First-principles data

According to DFT-r2SCAN, potassium tantalate (KTaO3) (R-3) has an α_V/3 (300 K) of 10.60 ppm/°C, a mode-averaged Grüneisen parameter at T = 300 K of 1.122, a C_p at 300 K of 98.05 J/(mol K) and a S(298.15 K) of 112.90 J/(mol K). As measured, KTaO3 (Pm-3m) has a heat capacity of 100 J/(mol K) (powder, 303.15 K, differential scanning calorimetry). As measured, KTaO3 (cubic perovskite, Pm-3m) has a linear thermal expansion coefficient of 6.7 10⁻⁶/K (single crystal) and a Grüneisen parameter of 1.4 (298 K).
According to PET-OMAD-S (machine-learned potential), B2 PdCu (Pm-3m) has an α_V/3 (300 K) of 14.09 ppm/°C, a mode-averaged Grüneisen parameter at T = 300 K of 2.345, a C_p at 300 K of 48.76 J/(mol K) and a S(298.15 K) of 69.38 J/(mol K).
At the DFT-PBEsol level, CuW3 (Pm-3n) shows an α_V/3 (300 K) of 6.613 ppm/°C, a mode-averaged Grüneisen parameter at T = 300 K of 2.078, a C_p at 300 K of 98.24 J/(mol K) and a S(298.15 K) of 141.36 J/(mol K).
According to DFT-r2SCAN, rocksalt calcium selenide (CaSe) (Fm-3m) has an α_V/3 (300 K) of 14.01 ppm/°C, a mode-averaged Grüneisen parameter at T = 300 K of 1.458, a C_p at 300 K of 48.40 J/(mol K) and a S(298.15 K) of 68.96 J/(mol K). When it is measured, the heat capacity is 48.1 J/(mol K) (B1, 298.15 K) and the standard entropy is 67 J/(mol K) (B1, 298.15 K).